Calculated properties

Q: What does MACE-MPA-0 (machine-learned potential) give for Ge6SSe3Te2 (Cm)?
A: The lowest optical phonon frequency at Γ (imaginary shown as negative) is 36.67 cm^-1.

Q: What does DFT-r2SCAN give for D022-Ga3Ti (#139) (+1% biaxial strain parallel to (001))?
A: The D(E) averaged from about 0.2 eV below to about 0.2 eV above EF is 0.354 states/eV per atom, the Fermi velocity averaged over the Fermi surface is 5.711 10⁵ m/s, the energy difference ΔE with respect to the unstrained lattice is 2.617 meV/atom and the avg. in-plane stress (+ = tension) is 2.616 GPa.

Q: What does DFT-PBEsol give for RuWTiC (#186)?
A: The c33 is 508.5 GPa, the c44 is 53.05 GPa, the VRH Poisson's ratio is 0.348, the aggregate compressional wave velocity VP is 5.843 km/s, the shear sound speed (polycrystalline) is 2.823 km/s and the Debye temperature ΘD from the average sound velocity is 407.6 K.

Q: What does DFT-PBE give for AlScN2 (#166) (+3.38% [0001]/[11-20] shear strain)?
A: The energy difference ΔE with respect to the unstrained lattice is 4.897 meV/atom and the τ is 4.710 GPa.

Q: What does DFT-r2SCAN give for AlYSi2 (#164)?
A: The ΔEf is -0.49 eV atom⁻¹.

Task: estimate the DFT-PBEsol result for Ni6BSi2 (#189) (+1.6% biaxial strain parallel to (10-10)).
Answer: calculated band-gap energy 0.00 eV

Task: estimate the DFT-r2SCAN result for scheelite-type cesium pertechnetate (#88).
Answer: ΔEf -1.85 eV atom⁻¹

Q: What does r²SCAN+rVV10 give for MnBaSbF (#129)?
A: The site magnetic moment (max.) is 4.17 Bohr magnetons, the μ0M is 0.00 T and the ferromagnetic stabilization energy relative to the lowest competing magnetic order is -328 meV per magnetic atom.
Experimentally, MnBaSbF (P4/nmm) has an ordered moment of 3.66 μB (for Mn, at 4 K, by neutron diffraction, on a powder).

Q: What does DFT-PBEsol give for HfY2B6 (#166)?
A: The K0 is 200 GPa.

Q: What does r²SCAN+D4 give for CuC4N3 (P21)?
A: The ΔEf is 0.46 eV atom⁻¹.

Q: What does DFT-r2SCAN give for IrSn2 (Fm-3m)?
A: The room-temperature resistivity is 15.0 uOhm cm.

Task: estimate the HSEsol result for ZnCa2N2 (#139) (external pressure of 4 GPa).
Answer: calculated Eg (direct) 2.008 eV
Measurements on ZnCa2N2 (crystalline ZnCa2N2, I4/mmm) at ambient pressure find a smallest direct gap of 1.9 eV (powder).

Task: estimate the DFT-r2SCAN result for ReDySi2 (#63) (remark: 4f moments left out).
Answer: net spin moment 0.00 μB per atom

Task: estimate the DFT-PBEsol result for CaZnSn (P63mc).
Answer: room-temperature resistivity 26.7 uOhm cm

Task: estimate the DFT-HSE06 result for SnAg2Se3 (#36).
Answer: calculated band-gap energy 0.69 eV
In experiments on SnAg2Se3 (phase not stated), the band gap is 0.81 eV (293 K, photoelectric gap, photoconductivity).

Task: estimate the DFT-PBE result for PbZnS2 (P-4m2) (remark: doubtful: the cell is unstable against strain in DFT).
Answer: c11 62.33 GPa, c12 28.05 GPa, c13 43.86 GPa, c33 77.68 GPa and c44 -30.63 GPa

Task: estimate the r²SCAN+rVV10 result for SiB3N3H4 (#5).
Answer: ΔEf -0.76 eV atom⁻¹

Task: estimate the PET-OMAD-S (machine-learned potential) result for Al4Sb3P (#215).
Answer: cell volume per atom 26.7 A^3/atom

Q: What does DFT-r2SCAN give for MgCaB4 (#191)?
A: The density is 2.76 g cm⁻³, the energy above the convex hull of competing phases is 210 meV/atom, the E_coh is 4.94 eV atom⁻¹ and the total density of states (TDOS) at EF is 0.28 per eV per atom.

Q: What does DFT-PBEsol give for SnTiY (#129)?
A: The density is 6.075 g cm⁻³, the average nearest-neighbor distance is 2.941 Å, the lattice parameter a is 4.215 Å, the unit-cell edge length c is 7.861 Å and the ⟨dNN⟩ (Sn site, 9-fold coordination) is 3.000 Å.

Task: estimate the DFT-r2SCAN result for MoCrSr2O6 (#225).
Answer: density 5.83 g cm⁻³, energy above the convex hull of competing phases -13 meV/atom, E_coh 5.75 eV atom⁻¹ and total density of states (TDOS) at EF 0.21 per eV per atom

Q: What does r²SCAN+D4 give for PHCl8 (#8)?
A: The calculated Eg (direct) is 2.79 eV.

Task: estimate the DFT (LDA) result for a two-dimensional (2D) nanosheet of 4H-lead(II) iodide (thickness 1 layer).
Answer: directionally averaged hole effective mass (harmonic mean) 1.191 m_0

Task: estimate the RPBE result for BN (F-43m).
Answer: calculated Eg (direct) 8.825 eV
Measurements on BN (hexagonal (h-BN), P63/mmc) find a smallest direct gap of 6.45 eV (film, doped, 300 K, photocurrent excitation spectroscopy).

Task: estimate the DFT-PBEsol result for hcp Y (P63/mmc) (+1.5% biaxial strain in the (11-20) plane).
Answer: calculated band-gap energy 0.00 eV
Experiment gives unstrained Y (α, P63/mmc) a band gap of 0 eV (a metal, no gap).

Q: What does rev-vdW-DF2 give for SnICl (#14)?
A: The calculated Eg (direct) is 2.64 eV.

Task: estimate the DFT-r2SCAN result for Cr2RbCs3O8 (#164).
Answer: density 4.03 g cm⁻³ and E_coh 4.47 eV atom⁻¹

Q: What does DFT-r2SCAN give for Ru3Sc2Ca2H2 (#139)?
A: The ΔEf is -0.38 eV atom⁻¹.

Q: What does DFT-r2SCAN give for ZrB6 (#221)?
A: The K0 is 172 GPa.

Task: estimate the r²SCAN+rVV10 result for lanthanum chloride (#221).
Answer: cell volume per atom 25.7 A^3/atom

Task: estimate the DFT-PBE result for Pu2MgRu (P4/mmm).
Answer: density 11.03 g cm⁻³, energy above the convex hull of competing phases 67 meV/atom, E_coh 3.77 eV atom⁻¹ and total density of states (TDOS) at EF 2.40 per eV per atom

Q: What does DFT-PBE give for AlB2-type YB2 (P6/mmm)?
A: The cell volume per atom is 12.1 A^3/atom.
Experiment gives it a volume of 11.98 Å³/atom (diffraction).